Calculated properties

We ran r2SCAN on hexagonal Nb4GaC2S (space group P-6m2) and found that its shear modulus is 110 GPa, its elastic modulus is 277 GPa, its ν is 0.26, its ρ is 7.31 g/cc, its B is 191 GPa and its Ranganathan–Ostoja-Starzewski anisotropy index is 0.43.

When Cs5RbIn2Bi2As2 (space group C2/m) is calculated with r2SCAN+rVV10, the shear modulus is 6 GPa and the elastic modulus is 17 GPa.

When rhombohedral FeF3 (space group R-3c) is calculated with r2SCAN+U, the shear modulus is 37.4 GPa, the elastic modulus is 74.6 GPa, the ν is 0.00, the ρ is 3.66 g/cc, the B is 19.0 GPa and the Ranganathan–Ostoja-Starzewski anisotropy index is 3.4. As measured, it has a density of 3.52 g/cm³ (D0_12) and a bulk modulus of 12 GPa (powder, high-pressure energy-dispersive X-ray diffraction).

We ran r2SCAN on tetragonal TiNb14In (space group P4/mmm) and found that its shear modulus is 38.8 GPa, its elastic modulus is 108 GPa, its ν is 0.39, its ρ is 8.36 g/cc, its B is 165 GPa and its Ranganathan–Ostoja-Starzewski anisotropy index is 0.46.

We ran r2SCAN+U on triclinic BaMn2(P2O7)2 (space group P-1) and found that its shear modulus is 41.7 GPa, its elastic modulus is 102 GPa, its ν is 0.22, its ρ is 3.50 g/cc, its B is 55.1 GPa and its Ranganathan–Ostoja-Starzewski anisotropy index is 0.75.

We ran r2SCAN on TiCrMn (space group Imma) and found that its shear modulus is 79.8 GPa, its elastic modulus is 201 GPa, its ν is 0.26, its ρ is 6.42 g/cc, its B is 140 GPa and its Ranganathan–Ostoja-Starzewski anisotropy index is 0.26.

We ran r2SCAN+rVV10 on monoclinic LiH5C3O4 (space group P21/c) and found that its shear modulus is 8 GPa and its elastic modulus is 22 GPa.

When tetragonal Zn2OS (space group I-42d) is calculated with r2SCAN, the shear modulus is 38.9 GPa, the elastic modulus is 104 GPa, the ν is 0.34, the ρ is 4.88 g/cc, the B is 108 GPa and the Ranganathan–Ostoja-Starzewski anisotropy index is 1.4.

We ran r2SCAN on hexagonal SmAuGe (space group P63mc) and found that its shear modulus is 44.7 GPa, its elastic modulus is 116 GPa, its ν is 0.30, its ρ is 10.6 g/cc, its B is 87.3 GPa and its Ranganathan–Ostoja-Starzewski anisotropy index is 0.81.

We ran r2SCAN on cubic Eu3Ir4Ge4 (space group I-43m) and found that its shear modulus is 51.5 GPa, its elastic modulus is 137 GPa, its ν is 0.33, its ρ is 11.2 g/cc, its B is 132 GPa and its Ranganathan–Ostoja-Starzewski anisotropy index is 0.01.

When Ca2MnAlSi2 (space group P-3m1) is calculated with r2SCAN, the shear modulus is 34 GPa and the elastic modulus is 84 GPa.

We ran r2SCAN on tetragonal Hf2MnSi2 (space group P4/mbm) and found that its shear modulus is 101 GPa, its elastic modulus is 245 GPa, its ν is 0.21, its ρ is 9.51 g/cc, its B is 141 GPa and its Ranganathan–Ostoja-Starzewski anisotropy index is 0.62.

When trigonal Sc3NbSn2C2 (space group P3m1) is calculated with r2SCAN, the shear modulus is 73.9 GPa, the elastic modulus is 183 GPa, the ν is 0.24, the ρ is 5.83 g/cc, the B is 115 GPa and the Ranganathan–Ostoja-Starzewski anisotropy index is 0.02.

We ran r2SCAN+rVV10 on orthorhombic MnScInTe3 (space group Cmcm) and found that its shear modulus is 13.7 GPa, its elastic modulus is 35.6 GPa, its ν is 0.30, its ρ is 5.69 g/cc, its B is 28.3 GPa and its Ranganathan–Ostoja-Starzewski anisotropy index is 4.2.

We ran r2SCAN on tetragonal CaFeCoSi2 (space group I-4m2) and found that its shear modulus is 74.0 GPa, its elastic modulus is 179 GPa, its ν is 0.21, its ρ is 4.63 g/cc, its B is 101 GPa and its Ranganathan–Ostoja-Starzewski anisotropy index is 0.21.

We ran r2SCAN on Sr2Ni2AsP (space group P-6m2) and found that its shear modulus is 41.6 GPa, its elastic modulus is 106 GPa, its ν is 0.28, its ρ is 5.33 g/cc, its B is 77.6 GPa and its Ranganathan–Ostoja-Starzewski anisotropy index is 0.13.